Iodine has a first ionization energy of 10.45 eV.

The first ionization energy of xenon is 12.13 eV.

The measured first ionization energy of cesium is 3.89 eV.

The first ionization energy of the barium atom is 5.21 eV.